Simulation summary

DFT-r2SCAN predicts that half-Heusler BiPdSc has an isochoric heat capacity C$_{V}$ at T = 50 K of 27.3 J/(mol K), an isochoric heat capacity C$_{V}$ at T = 100 K of 53.7 J/(mol K), an isochoric heat capacity C$_{V}$ at T = 200 K of 68.4 J/(mol K), an isochoric heat capacity C$_{V}$ at T = 298 K of 71.7 J/(mol K), an isochoric heat capacity C$_{V}$ at T = 600 K of 74.1 J/(mol K) and an isochoric heat capacity C$_{V}$ at T = 1000 K of 74.4 J/(mol K).
r2SCAN+rVV10 predicts that tetragonal ordered Sr$_{0.25}$Ca$_{0.75}$Se (P4/mmm) has an isochoric heat capacity C$_{V}$ at T = 50 K of 16.4 J/(mol K), an isochoric heat capacity C$_{V}$ at T = 100 K of 35.0 J/(mol K), an isochoric heat capacity C$_{V}$ at T = 200 K of 45.4 J/(mol K), an isochoric heat capacity C$_{V}$ at T = 298 K of 47.8 J/(mol K), an isochoric heat capacity C$_{V}$ at T = 600 K of 49.4 J/(mol K) and an isochoric heat capacity C$_{V}$ at T = 1000 K of 49.6 J/(mol K).
DFT-r2SCAN gives Na2PdSe2 (Cmc21) an isochoric heat capacity C$_{V}$ at T = 50 K of 45.5 J/(mol K), an isochoric heat capacity C$_{V}$ at T = 100 K of 88.5 J/(mol K), an isochoric heat capacity C$_{V}$ at T = 200 K of 113.5 J/(mol K), an isochoric heat capacity C$_{V}$ at T = 298 K of 119.5 J/(mol K), an isochoric heat capacity C$_{V}$ at T = 600 K of 123.5 J/(mol K) and an isochoric heat capacity C$_{V}$ at T = 1000 K of 124.0 J/(mol K).
r2SCAN+rVV10 predicts that trigonal Bi$_{4}$PbTe$_{7}$ (P$\bar{3}$m1) has an isochoric heat capacity C$_{V}$ at T = 50 K of 193 J/(mol K), an isochoric heat capacity C$_{V}$ at T = 100 K of 265 J/(mol K), an isochoric heat capacity C$_{V}$ at T = 200 K of 290 J/(mol K), an isochoric heat capacity C$_{V}$ at T = 298 K of 295 J/(mol K), an isochoric heat capacity C$_{V}$ at T = 600 K of 299 J/(mol K) and an isochoric heat capacity C$_{V}$ at T = 1000 K of 299 J/(mol K).
DFT-r2SCAN predicts that tetragonal ReLa$_{2}$O$_{5}$ (I4/m) has an isochoric heat capacity C$_{V}$ at T = 50 K of 32.0 J/(mol K), an isochoric heat capacity C$_{V}$ at T = 100 K of 76.8 J/(mol K), an isochoric heat capacity C$_{V}$ at T = 200 K of 135.2 J/(mol K), an isochoric heat capacity C$_{V}$ at T = 298 K of 162.4 J/(mol K), an isochoric heat capacity C$_{V}$ at T = 600 K of 188.0 J/(mol K) and an isochoric heat capacity C$_{V}$ at T = 1000 K of 195.2 J/(mol K).
Measurements on TiFeO3 (ilmenite, R-3) find a heat capacity of 99.2 J/(mol K) (298 K, from fit to calorimetric data). r2SCAN+U predicts that triclinic TiFeO$_{3}$ (P1) has an isochoric heat capacity C$_{V}$ at T = 50 K of 9.0 J/(mol K), an isochoric heat capacity C$_{V}$ at T = 100 K of 34.0 J/(mol K), an isochoric heat capacity C$_{V}$ at T = 200 K of 74.5 J/(mol K), an isochoric heat capacity C$_{V}$ at T = 298 K of 95.5 J/(mol K), an isochoric heat capacity C$_{V}$ at T = 600 K of 116.0 J/(mol K) and an isochoric heat capacity C$_{V}$ at T = 1000 K of 121.5 J/(mol K).
DFT-r2SCAN predicts that RbAlSiO4 (Pna21) has an isochoric heat capacity C$_{V}$ at T = 50 K of 30.8 J/(mol K), an isochoric heat capacity C$_{V}$ at T = 100 K of 56.7 J/(mol K), an isochoric heat capacity C$_{V}$ at T = 200 K of 94.5 J/(mol K), an isochoric heat capacity C$_{V}$ at T = 298 K of 118.3 J/(mol K), an isochoric heat capacity C$_{V}$ at T = 600 K of 152.6 J/(mol K) and an isochoric heat capacity C$_{V}$ at T = 1000 K of 165.9 J/(mol K).
DFT-r2SCAN gives Ag₂BeGeS₄ (#82) an isochoric heat capacity C$_{V}$ at T = 50 K of 56.0 J/(mol K), an isochoric heat capacity C$_{V}$ at T = 100 K of 100.8 J/(mol K), an isochoric heat capacity C$_{V}$ at T = 200 K of 152.8 J/(mol K), an isochoric heat capacity C$_{V}$ at T = 298 K of 174.4 J/(mol K), an isochoric heat capacity C$_{V}$ at T = 600 K of 192.8 J/(mol K) and an isochoric heat capacity C$_{V}$ at T = 1000 K of 196.8 J/(mol K).
DFT-r2SCAN predicts that cubic GaSc$_{3}$N (Pm$\bar{3}$m) has an isochoric heat capacity C$_{V}$ at T = 50 K of 19.0 J/(mol K), an isochoric heat capacity C$_{V}$ at T = 100 K of 55.5 J/(mol K), an isochoric heat capacity C$_{V}$ at T = 200 K of 92.5 J/(mol K), an isochoric heat capacity C$_{V}$ at T = 298 K of 107.0 J/(mol K), an isochoric heat capacity C$_{V}$ at T = 600 K of 119.5 J/(mol K) and an isochoric heat capacity C$_{V}$ at T = 1000 K of 123.0 J/(mol K).
In the lab, RuTe2 (Pa-3) shows a heat capacity of 72.42 J/(mol K) (powder, 298.15 K, adiabatic calorimetry). DFT-r2SCAN predicts that orthorhombic RuTe$_{2}$ has an isochoric heat capacity C$_{V}$ at T = 50 K of 18.9 J/(mol K), an isochoric heat capacity C$_{V}$ at T = 100 K of 47.7 J/(mol K), an isochoric heat capacity C$_{V}$ at T = 200 K of 66.3 J/(mol K), an isochoric heat capacity C$_{V}$ at T = 298 K of 70.8 J/(mol K), an isochoric heat capacity C$_{V}$ at T = 600 K of 73.8 J/(mol K) and an isochoric heat capacity C$_{V}$ at T = 1000 K of 74.4 J/(mol K).
As measured, LaS (Fm-3m) has a heat capacity of 11.498 cal/(mol K) (298 K). r2SCAN+rVV10 gives rock-salt LaS (Fm-3m) an isochoric heat capacity C$_{V}$ at T = 50 K of 15.0 J/(mol K), an isochoric heat capacity C$_{V}$ at T = 100 K of 30.4 J/(mol K), an isochoric heat capacity C$_{V}$ at T = 200 K of 43.0 J/(mol K), an isochoric heat capacity C$_{V}$ at T = 298 K of 46.6 J/(mol K), an isochoric heat capacity C$_{V}$ at T = 600 K of 49.0 J/(mol K) and an isochoric heat capacity C$_{V}$ at T = 1000 K of 49.6 J/(mol K).
DFT-r2SCAN predicts that monoclinic NaErPO$_{4}$F (C2/m) has an isochoric heat capacity C$_{V}$ at T = 50 K of 27.2 J/(mol K), an isochoric heat capacity C$_{V}$ at T = 100 K of 70.4 J/(mol K), an isochoric heat capacity C$_{V}$ at T = 200 K of 119.2 J/(mol K), an isochoric heat capacity C$_{V}$ at T = 298 K of 144.8 J/(mol K), an isochoric heat capacity C$_{V}$ at T = 600 K of 178.4 J/(mol K) and an isochoric heat capacity C$_{V}$ at T = 1000 K of 191.2 J/(mol K).
DFT-r2SCAN gives trigonal MoPdBaO$_{6}$ (P312) an isochoric heat capacity C$_{V}$ at T = 50 K of 37.8 J/(mol K), an isochoric heat capacity C$_{V}$ at T = 100 K of 77.4 J/(mol K), an isochoric heat capacity C$_{V}$ at T = 200 K of 136.8 J/(mol K), an isochoric heat capacity C$_{V}$ at T = 298 K of 171.9 J/(mol K), an isochoric heat capacity C$_{V}$ at T = 600 K of 207.9 J/(mol K) and an isochoric heat capacity C$_{V}$ at T = 1000 K of 218.7 J/(mol K).
DFT-r2SCAN predicts that Heusler Ru2TiSn (Fm-3m) has an isochoric heat capacity C$_{V}$ at T = 50 K of 16.8 J/(mol K), an isochoric heat capacity C$_{V}$ at T = 100 K of 54.4 J/(mol K), an isochoric heat capacity C$_{V}$ at T = 200 K of 84.4 J/(mol K), an isochoric heat capacity C$_{V}$ at T = 298 K of 92.4 J/(mol K), an isochoric heat capacity C$_{V}$ at T = 600 K of 98.0 J/(mol K) and an isochoric heat capacity C$_{V}$ at T = 1000 K of 99.2 J/(mol K).
DFT-r2SCAN predicts that hexagonal Y$_{5}$Ge$_{3}$ (P6$_{3}$/mcm) has an isochoric heat capacity C$_{V}$ at T = 50 K of 72.0 J/(mol K), an isochoric heat capacity C$_{V}$ at T = 100 K of 145.6 J/(mol K), an isochoric heat capacity C$_{V}$ at T = 200 K of 183.2 J/(mol K), an isochoric heat capacity C$_{V}$ at T = 298 K of 192.0 J/(mol K), an isochoric heat capacity C$_{V}$ at T = 600 K of 197.6 J/(mol K) and an isochoric heat capacity C$_{V}$ at T = 1000 K of 199.2 J/(mol K).
Experiment gives AuSn (P63/mmc) a heat capacity of 12.06 cal/(mol K) (298.15 K). DFT-r2SCAN predicts that AuSn (Pnma) has an isochoric heat capacity C$_{V}$ at T = 50 K of 32.4 J/(mol K), an isochoric heat capacity C$_{V}$ at T = 100 K of 44.0 J/(mol K), an isochoric heat capacity C$_{V}$ at T = 200 K of 48.4 J/(mol K), an isochoric heat capacity C$_{V}$ at T = 298 K of 49.2 J/(mol K), an isochoric heat capacity C$_{V}$ at T = 600 K of 49.8 J/(mol K) and an isochoric heat capacity C$_{V}$ at T = 1000 K of 49.8 J/(mol K).